{"formula": "monoclinic RbBe2P3O10", "sg": "C2/c, No. 15", "xc": "r2SCAN", "highest phonon frequency ω_max [1/cm]": 1307, "maximum longitudinal phonon frequency at the Gamma point [1/cm]": 1307, "average phonon frequency [1/cm]": 552, "Debye temperature from the mean phonon frequency [K]": 1059, "largest phonon band gap [1/cm]": 58, "zero-point energy [meV per atom]": 102.7}
{"formula": "Zn5Se4S", "sg": "P3m1", "xc": "r2SCAN", "highest phonon frequency ω_max [1/cm]": 330, "average phonon frequency [1/cm]": 164, "Debye temperature from the mean phonon frequency [K]": 315, "largest phonon band gap [1/cm]": 6, "zero-point energy [meV per atom]": 30.5, "specific heat at constant volume at 298 K [kJ/(kg K)]": 0.348}
{"formula": "rocksalt AgBr", "sg": "Fm-3m, No. 225", "xc": "r2SCAN", "highest phonon frequency ω_max [1/cm]": 130, "maximum longitudinal phonon frequency at the Gamma point [1/cm]": 127, "average phonon frequency [1/cm]": 75, "Debye temperature from the mean phonon frequency [K]": 144, "largest phonon band gap [1/cm]": 0, "zero-point energy [meV per atom]": 13.9, "lab value": "zone-centre LO phonon 139 cm⁻¹ (low-temperature value where available), Debye temperature 145 K (single crystal)"}
{"formula": "diaboleite (Pb2Cu(OH)4Cl2)", "xc": "r²SCAN+rVV10", "highest phonon frequency ω_max [1/cm]": 3658, "maximum longitudinal phonon frequency at the Gamma point [1/cm]": 3658, "average phonon frequency [1/cm]": 668, "Debye temperature from the mean phonon frequency [K]": 1282, "largest phonon band gap [1/cm]": 2710, "zero-point energy [meV per atom]": 124.3}
{"formula": "BaCu2Si2O7", "sg": "Pnma", "xc": "r2SCAN", "highest phonon frequency ω_max [1/cm]": 1018, "maximum longitudinal phonon frequency at the Gamma point [1/cm]": 1018, "average phonon frequency [1/cm]": 426, "Debye temperature from the mean phonon frequency [K]": 818, "largest phonon band gap [1/cm]": 137, "zero-point energy [meV per atom]": 79.3}
{"formula": "monoclinic gadolinium niobium oxide GdNbO4", "sg": "P2/c, No. 13", "xc": "r2SCAN", "highest phonon frequency ω_max [1/cm]": 840, "maximum longitudinal phonon frequency at the Gamma point [1/cm]": 819, "average phonon frequency [1/cm]": 357, "Debye temperature from the mean phonon frequency [K]": 685, "largest phonon band gap [1/cm]": 0, "zero-point energy [meV per atom]": 66.4}
{"formula": "triclinic Ge3(PO4)F3", "sg": "P1, No. 1", "xc": "r2SCAN", "highest phonon frequency ω_max [1/cm]": 1118, "maximum longitudinal phonon frequency at the Gamma point [1/cm]": 1118, "average phonon frequency [1/cm]": 350, "Debye temperature from the mean phonon frequency [K]": 672, "largest phonon band gap [1/cm]": 324, "zero-point energy [meV per atom]": 65.1}
{"formula": "trigonal palladium vanadium sulfide Pd3V2S8", "sg": "P-3m1, No. 164", "xc": "r²SCAN+rVV10", "highest phonon frequency ω_max [1/cm]": 589, "maximum longitudinal phonon frequency at the Gamma point [1/cm]": 589, "average phonon frequency [1/cm]": 243, "Debye temperature from the mean phonon frequency [K]": 466, "largest phonon band gap [1/cm]": 99, "zero-point energy [meV per atom]": 45.2}
{"formula": "orthorhombic iron sulfide FeS", "sg": "Cmme, No. 67", "xc": "r²SCAN+rVV10", "remark": "may be too low, without LO-TO splitting", "highest phonon frequency ω_max [1/cm]": 355}
{"formula": "monoclinic silver tantalum fluoride Ag2TaF8", "sg": "C2/m, No. 12", "xc": "r²SCAN+rVV10", "remark": "has imaginary modes; may be too low, without LO-TO splitting", "highest phonon frequency ω_max [1/cm]": 699}
{"formula": "CsTl2CdCl5", "sg": "I4/mcm", "xc": "r²SCAN+rVV10", "highest phonon frequency ω_max [1/cm]": 290, "maximum longitudinal phonon frequency at the Gamma point [1/cm]": 290, "average phonon frequency [1/cm]": 101, "Debye temperature from the mean phonon frequency [K]": 193, "largest phonon band gap [1/cm]": 101, "zero-point energy [meV per atom]": 18.7}
{"formula": "rhombohedral Sr2YSbO6", "sg": "R-3, No. 148", "xc": "r2SCAN", "highest phonon frequency ω_max [1/cm]": 757, "average phonon frequency [1/cm]": 309, "Debye temperature from the mean phonon frequency [K]": 592, "largest phonon band gap [1/cm]": 89, "zero-point energy [meV per atom]": 57.4, "specific heat at constant volume at 298 K [kJ/(kg K)]": 0.418}
{"formula": "cubic manganese indium chromium sulfide MnInCr4S8", "sg": "F-43m, No. 216", "xc": "r2SCAN", "highest phonon frequency ω_max [1/cm]": 377, "average phonon frequency [1/cm]": 231, "Debye temperature from the mean phonon frequency [K]": 443, "largest phonon band gap [1/cm]": 15, "zero-point energy [meV per atom]": 43.0, "specific heat at constant volume at 298 K [kJ/(kg K)]": 0.491}
{"formula": "RhSn2", "sg": "Cmce", "xc": "r2SCAN", "highest phonon frequency ω_max [1/cm]": 205, "average phonon frequency [1/cm]": 129, "Debye temperature from the mean phonon frequency [K]": 248, "largest phonon band gap [1/cm]": 0, "zero-point energy [meV per atom]": 24.0, "specific heat at constant volume at 298 K [kJ/(kg K)]": 0.212}
{"formula": "CoCr2Se3S", "sg": "Cm", "xc": "r2SCAN", "highest phonon frequency ω_max [1/cm]": 345, "maximum longitudinal phonon frequency at the Gamma point [1/cm]": 341, "average phonon frequency [1/cm]": 189, "Debye temperature from the mean phonon frequency [K]": 363, "largest phonon band gap [1/cm]": 22, "zero-point energy [meV per atom]": 35.1}
{"formula": "YbCN3H3", "sg": "P63/m", "xc": "r2SCAN", "remark": "may be too low, without LO-TO splitting", "highest phonon frequency ω_max [1/cm]": 3410}
{"formula": "KP4N7", "sg": "Pnma", "xc": "r2SCAN", "highest phonon frequency ω_max [1/cm]": 1360, "maximum longitudinal phonon frequency at the Gamma point [1/cm]": 1360, "average phonon frequency [1/cm]": 591, "Debye temperature from the mean phonon frequency [K]": 1134, "largest phonon band gap [1/cm]": 145, "zero-point energy [meV per atom]": 109.9}
{"formula": "tetragonal YNi2B2C", "sg": "I4/mmm, No. 139", "xc": "r2SCAN", "highest phonon frequency ω_max [1/cm]": 1277, "average phonon frequency [1/cm]": 383, "Debye temperature from the mean phonon frequency [K]": 735, "largest phonon band gap [1/cm]": 425, "zero-point energy [meV per atom]": 71.2, "specific heat at constant volume at 298 K [kJ/(kg K)]": 0.470, "lab value": "Debye temperature 490 K (calorimetric, specific heat)"}
{"formula": "B2 NiBe", "xc": "r2SCAN", "highest phonon frequency ω_max [1/cm]": 522, "average phonon frequency [1/cm]": 354, "Debye temperature from the mean phonon frequency [K]": 679, "largest phonon band gap [1/cm]": 213, "zero-point energy [meV per atom]": 65.8, "specific heat at constant volume at 298 K [kJ/(kg K)]": 0.569}
{"formula": "orthorhombic ordered Ba0.5Sr0.5CuO2", "sg": "Amm2, No. 38", "xc": "r2SCAN", "highest phonon frequency ω_max [1/cm]": 653, "maximum longitudinal phonon frequency at the Gamma point [1/cm]": 645, "average phonon frequency [1/cm]": 263, "Debye temperature from the mean phonon frequency [K]": 505, "largest phonon band gap [1/cm]": 0, "zero-point energy [meV per atom]": 48.9}
{"formula": "Nb5N6", "sg": "P63/mcm", "xc": "r2SCAN", "highest phonon frequency ω_max [1/cm]": 666, "average phonon frequency [1/cm]": 391, "Debye temperature from the mean phonon frequency [K]": 751, "largest phonon band gap [1/cm]": 112, "zero-point energy [meV per atom]": 72.8, "specific heat at constant volume at 298 K [kJ/(kg K)]": 0.366}
{"formula": "Ba2YInO5", "sg": "Cmc21", "xc": "r2SCAN", "highest phonon frequency ω_max [1/cm]": 588, "maximum longitudinal phonon frequency at the Gamma point [1/cm]": 577, "average phonon frequency [1/cm]": 255, "Debye temperature from the mean phonon frequency [K]": 489, "largest phonon band gap [1/cm]": 0, "zero-point energy [meV per atom]": 47.4}
{"formula": "Sr2Cu(PO4)2", "sg": "C2/m", "xc": "r2SCAN", "highest phonon frequency ω_max [1/cm]": 1173, "maximum longitudinal phonon frequency at the Gamma point [1/cm]": 1163, "average phonon frequency [1/cm]": 442, "Debye temperature from the mean phonon frequency [K]": 848, "largest phonon band gap [1/cm]": 279, "zero-point energy [meV per atom]": 82.2}
{"formula": "monoclinic holmium niobium oxide HoNbO4", "sg": "C2/c, No. 15", "xc": "r2SCAN", "highest phonon frequency ω_max [1/cm]": 845, "maximum longitudinal phonon frequency at the Gamma point [1/cm]": 845, "average phonon frequency [1/cm]": 365, "Debye temperature from the mean phonon frequency [K]": 699, "largest phonon band gap [1/cm]": 34, "zero-point energy [meV per atom]": 67.8}
{"formula": "CoMn4O8", "sg": "C2/m", "xc": "r²SCAN+U", "remark": "may be too low, without LO-TO splitting", "highest phonon frequency ω_max [1/cm]": 658}
{"formula": "trigonal strontium magnesium iridium oxide Sr3MgIr2O9", "sg": "P-3m1, No. 164", "xc": "r2SCAN", "remark": "has imaginary modes; may be too low, without LO-TO splitting", "highest phonon frequency ω_max [1/cm]": 803}
{"formula": "orthorhombic calcium magnesium zinc fluoride CaMg2ZnF8", "sg": "Cmmm, No. 65", "xc": "r2SCAN", "highest phonon frequency ω_max [1/cm]": 598, "maximum longitudinal phonon frequency at the Gamma point [1/cm]": 598, "average phonon frequency [1/cm]": 283, "Debye temperature from the mean phonon frequency [K]": 543, "largest phonon band gap [1/cm]": 0, "zero-point energy [meV per atom]": 52.7}
{"formula": "cubic cesium sodium indium chloride Cs2NaInCl6", "sg": "Fm-3m, No. 225", "xc": "r²SCAN+rVV10", "highest phonon frequency ω_max [1/cm]": 304, "maximum longitudinal phonon frequency at the Gamma point [1/cm]": 301, "average phonon frequency [1/cm]": 129, "Debye temperature from the mean phonon frequency [K]": 247, "largest phonon band gap [1/cm]": 12, "zero-point energy [meV per atom]": 23.9}
{"formula": "monoclinic lithium nitride LiN3", "sg": "C2/m, No. 12", "xc": "r2SCAN", "highest phonon frequency ω_max [1/cm]": 2302, "maximum longitudinal phonon frequency at the Gamma point [1/cm]": 2301, "average phonon frequency [1/cm]": 554, "Debye temperature from the mean phonon frequency [K]": 1062, "largest phonon band gap [1/cm]": 722, "zero-point energy [meV per atom]": 103.0}
{"formula": "tetragonal barium palladium germanide BaPdGe3", "sg": "I4mm, No. 107", "xc": "r2SCAN", "highest phonon frequency ω_max [1/cm]": 207, "average phonon frequency [1/cm]": 126, "Debye temperature from the mean phonon frequency [K]": 241, "largest phonon band gap [1/cm]": 0, "zero-point energy [meV per atom]": 23.4, "specific heat at constant volume at 298 K [kJ/(kg K)]": 0.261}
{"formula": "Rh2O3(II)-type Ga2O3", "xc": "r2SCAN", "highest phonon frequency ω_max [1/cm]": 737, "average phonon frequency [1/cm]": 385, "Debye temperature from the mean phonon frequency [K]": 739, "largest phonon band gap [1/cm]": 0, "zero-point energy [meV per atom]": 71.6, "specific heat at constant volume at 298 K [kJ/(kg K)]": 0.493, "lab value": "Ga2O3 (C2/m): Debye temperature 562 K (single crystal, from elastic constants measured by resonant ultrasound spectroscopy)"}
{"formula": "Sr2CaBi2", "sg": "P-3m1", "xc": "r²SCAN+rVV10", "highest phonon frequency ω_max [1/cm]": 169, "maximum longitudinal phonon frequency at the Gamma point [1/cm]": 153, "average phonon frequency [1/cm]": 93, "Debye temperature from the mean phonon frequency [K]": 178, "largest phonon band gap [1/cm]": 0, "zero-point energy [meV per atom]": 17.3}